First-principles data

We ran LDA on C1 Zr2 in P$\bar{3}$m1, #164 and found that its lowest Γ-point phonon frequency excluding acoustic modes (imaginary reported as negative) is 179.1 cm-1.
We ran r2SCAN+U on Mn2 O4 Si1 in R$\bar{3}$, #148 and found that its shear modulus of elasticity is 22 GPa and its Young's modulus of elasticity is 61 GPa. When Mn2 O4 Si1 (olivine, Pnma) is measured, the shear modulus is 54 GPa (single crystal, 298 K, isotropic average).
We ran HSE on ZnS in Cm and found that its computed width of the largest electronic gap close to E$_F$ is 3.556 eV and its computed E$_{LUMO}$ − E$_{HOMO}$ is 3.556 eV. Experimentally, ZnS (phase not stated) has a band gap of 3.68 eV (bulk, approximate value).
When copper(100) [Fm$\bar{3}$m]/indium phosphide (100) [F$\bar{4}$3m], coincidence cell 2 is calculated with r2SCAN+rVV10, the shortest nearest-neighbor distance across the interface is 2.26 Å and the interfacial dipole energy is -1.38 eV.
We ran r2SCAN+D3(BJ) on C$_5$H$_5$NO$_3$ in P$\bar{1}$, #2 and found that its a is 4.750 Å, its b is 5.608 Å, its lattice constant c is 10.16 Å, its crystal density is 1.638 g/cm^3 and its mean nearest-neighbour (NN) spacing is 1.167 Å. In experiments on C5H5NO3 (P-1), a = 4.912, b = 5.691, c = 10.464 Å (single crystal, 293 K, single-crystal X-ray diffraction, on the paper's own axes).
When O6 Ta1 W1 in Fm$\bar{3}$m, #225 is calculated with r²SCAN, the real part ε$_1$ of the complex permittivity for 633 nm light is 4.6 and the ε$_2$ at 633 nm is 0.08.
We ran r2SCAN+U on Co1 Mg2 O8 Ta2 in C2/c, #15 and found that its Mg RMS displacement per axis at 0 K is 0.050 Å, its Co RMS displacement per axis at 0 K is 0.041 Å, its Ta RMS displacement per axis at 0 K is 0.028 Å and its O RMS displacement per axis at 0 K is 0.054 Å.
When the Mo1 N8 Ti7 (100) surface in Fm$\bar{3}$m, #225 is calculated with r2SCAN+rVV10, the E$_{surf}$ is 1.73 J/m^2.